| crystal | symmetry | case | method | average volume per atom [Å³ per atom] | measured |
|---|---|---|---|---|---|
| Rh | Fm-3m | at 20 GPa | PET-OMAD-S (machine-learned potential) | 12.7 | Rh (Fm-3m) at ambient pressure: volume 13.75 Å³/atom (diffraction) |
| RbTlH2S2 | No. 6 | - | HSE | 25.9 | - |
| colquiriite-type LiCaGaF6 | - | - | r²SCAN | 12.1 | - |
| SrBiO2Cl | No. 63 | - | r²SCAN | 20.1 | - |